First-principles data

When a cubic TaC(100)/bct In(110) stack is calculated with r²SCAN+rVV10, the work of separation is 1.11 J/m², the shortest distance across is 2.66 Å and the contact potential is -0.42 eV. When Rb3Ag2HgF9 in P-3m1 is calculated with r2SCAN meta-GGA, the net magnetic moment is 0.00 μB/atom. When a Co-for-Nb substitution (Co_Nb) in BaNb2O6 in Pbam is calculated with r²SCAN with HSE06 band edges, the transition level above valence band (-1/-2) is 1.70 eV, the transition level below conduction band (-1/-2) is 2.38 eV, the transition level above valence band (-2/-3) is 2.74 eV and the transition level below conduction band (-2/-3) is 1.34 eV. When In vacancy in monoclinic InSe in C2/m is calculated with HSE06 hybrid DFT (remark: further charges may be stable), the transition level above valence band (-2/-3) is 1.06 eV and the transition level below conduction band (-2/-3) is 0.51 eV. When electrons in MgZn2(AsO4)2 in P21/c is calculated with r²SCAN with spin–orbit coupling, the Seebeck coefficient at 900 K (doping 1e+18 per cm³) is -517 μV/K, the Seebeck coefficient at 900 K (doping 1e+19 per cm³) is -320 μV/K and the Seebeck coefficient at 900 K (doping 1e+20 per cm³) is -142 μV/K. When La4SiGeS2 in I-4m2 is calculated with DFT (PBEsol) (remark: doubtful), the phonon-limited resistivity at 300 K is 87.1 μΩ cm. When Ag2O3 in Fdd2 is calculated with HSE06 hybrid DFT, the calculated widest gap near the Fermi level is 1.779 eV and the calculated gap between filled and empty levels is 1.779 eV. When ScCo2NiC in P4/mmm is calculated with MS-PBEl, the density of states within about 0.4 eV of the Fermi level is 0.647 states/eV per atom. We ran r²SCAN with HSE06 band edges on the Y vacancy (V_Y) in YOF in Pnma (remark: further charges may be stable) and found that its unpaired electrons (charge +2) is 1, its unpaired electrons (charge +1) is 0.00, its unpaired electrons (charge 0) is 1, its unpaired electrons (charge -2) is 1 and its unpaired electrons (charge -3) is 0.00. When the Mg vacancy (V_Mg) in Mg2SnSiP4 in I-4 (Wyck. 2c, x/a = 0, y/b = 0.5, z/c = 0.25) is calculated with r²SCAN with HSE06 band edges (remark: further charges may be stable), the zero phonon line (electron capture at charge -1) is 1.18 eV, the relaxation energy (electron capture at charge -1) is 0.19 eV, the mean phonon energy (electron capture at charge -1) is 35 meV, the lower bound on the Huang Rhys factor (electron capture at charge -1) is 5.3, the classical barrier to nonradiative capture (electron capture at charge -1) is 1.32 eV and the emission peak if radiative (electron capture at charge -1) is 0.99 eV. We ran r²SCAN+rVV10 on Ti2PoSe6 in C2/m and found that its energy above hull is 28 meV/atom, its cohesive energy is 4.03 eV/atom, its density is 5.67 g/cm³ and its formation energy with spin-orbit coupling is -0.823 eV/atom. When VNi5Ir6 in Immm is calculated with r2SCAN meta-GGA, the magnetisation is 0.12 T and the spin polarisation at Fermi level is -12 %. We ran r²SCAN shifted to the HSE06 gap on Mg2ZnF6 in Pnnm and found that its refractive index at long wavelengths is 1.40, its electronic permittivity is 1.97, its refractive index at 589 nm is 1.41, its birefringence at long wavelengths is 0.025, its birefringence at 589 nm is 0.026 and its Abbe number is 110. In experiments on NaNbO3 (Pbcm), the volume is 11.88 Å³/atom (diffraction). When NaNbO3 in R3m is calculated with r2SCAN meta-GGA, the volume is 12.4 Å³/atom. When Bi3OsO7 in P21 is calculated with r²SCAN shifted to the HSE06 gap, the refractive index at long wavelengths is 2.81, the electronic permittivity is 7.90, the refractive index at 589 nm is 4.09, the birefringence at long wavelengths is 0.267, the birefringence at 589 nm is 1.532 and the onset of direct absorption at 1 per μm is 1.91 eV. When a tetragonal Ta5Si3(110)/cubic perovskite RbCaF3(110) stack is calculated with r²SCAN+rVV10, the shortest distance across is 2.04 Å and the interface dipole is 1.42 eV. When Ti2NbV2Fe in C2/m (ε_biax = -4.5% in the (100) plane) is calculated with HSE12s, the lowest optical phonon at the zone centre (negative if imaginary) is 120.1 cm⁻¹. When CeIr in P63/mmc is calculated with DFT (PBEsol), the calculated band gap is 0.00 eV. When Sc3Cu2Ga2 in Immm is calculated with r2SCAN meta-GGA, the plasma frequency is 3.90 eV, the rms Fermi velocity is 4.31 ×10⁵ m/s, the resistivity times mean free path is 15.4 ×10⁻¹⁶ Ω m², the lowest plasma frequency is 2.19 eV, the highest plasma frequency is 5.66 eV and the resistivity times mean free path along best axis is 8.09 ×10⁻¹⁶ Ω m². When Mo3Cr2MnB4 in Amm2 is calculated with r2SCAN meta-GGA (remark: metallic, and in good metals electrons carry most of the heat), the bulk over shear modulus is 1.38, the longitudinal sound speed is 8.19 km/s, the transverse sound speed is 4.97 km/s, the mean sound speed is 5.49 km/s, the Debye temperature is 754 K and the minimum lattice thermal conductivity is 2.1 W/(m K). We ran r2SCAN meta-GGA on NbVCrRu in P4mm and found that its electrons per atom (filled shells, Ru 4d) is 7.3 and its band centre from the Fermi level (filled shells, Ru 4d) is -3.28 eV. We ran r²SCAN+rVV10 on Ba2PdAl in R3m and found that its field gradient Vzz (Pd) is 6.31 ×10²¹ V/m², its field gradient's asymmetry (Pd) is 0.00, its quadrupole coupling size (Pd) is 101 MHz, its highest NQR line (Pd) is 30.2 MHz, its field gradient Vzz (Al) is 1.41 ×10²¹ V/m² and its field gradient's asymmetry (Al) is 0.00. We ran r²SCAN with HSE06 band edges on the O vacancy (V_O) in Ge2ON2 in Cmc21 and found that its transition level above valence band (+2/0) is 1.09 eV, its transition level below conduction band (+2/0) is 3.35 eV, its transition level above valence band (0/-1) is 4.25 eV and its transition level below conduction band (0/-1) is 0.18 eV. When Si on Al's site in BaAlNbO5 in C2/c (in the growth that favours it most) is calculated with r²SCAN with HSE06 band edges (remark: further charges may be stable), the formation energy with Fermi level at valence band top (charge +1) is -3.57 eV. We ran r2SCAN meta-GGA on Pb5Zr3Ti2O15 in Cmm2 and found that its calculated least direct gap is 3.10 eV and its calculated band gap with spin-orbit coupling is 2.53 eV. When Mg2Mn3VS8 in C2/m is calculated with r²SCAN shifted to the HSE06 gap, the refractive index at 589 nm (nearly perpendicular to the bc plane) is 1.50, the refractive index at 589 nm (along b) is 2.38 and the refractive index at 589 nm (at 7° from c) is 2.85. When LiBaInF6 in P-31c is calculated with r2SCAN meta-GGA, the mean Bader charge (Li) is 0.92 e, the mean Bader charge (Ba) is 1.77 e, the mean Bader charge (In) is 2.18 e and the mean Bader charge (F) is -0.81 e. We ran r²SCAN+rVV10 on C21H15ClO2S in P-1 and found that its distance to the next valence band is 0.13 eV. We ran r²SCAN+rVV10 on Ba6Ag2AuI3 in C2/m and found that its calculated band gap with spin-orbit coupling is 0.00 eV. When Sr2Cu2Au in C2/m is calculated with r2SCAN meta-GGA, the width of hyperbolic range is 0.00 eV and the mean interband ε2 from 800 to 2500 nm is 31. When a (0001)-oriented surface of Rh in R-3m (thickness t = 13.1 Å) is calculated with r2SCAN meta-GGA, the mean distance to the nearest neighbour is 2.652 Å, the distance between the film's outermost nuclei is 10.82 Å and the shortest distance between two atoms is 2.647 Å. In experiments on HfF4 (C2/c), the cohesive energy is 5.97 eV per atom (heats of formation). In experiments on HfF4 (monoclinic, C2/c), the density is 7.13 g/cm³. When HfF4 in P42/m is calculated with r2SCAN meta-GGA, the density is 7.11 g/cm³, the energy above competing phases is -4037 meV/atom and the cohesive energy is 6.05 eV/atom.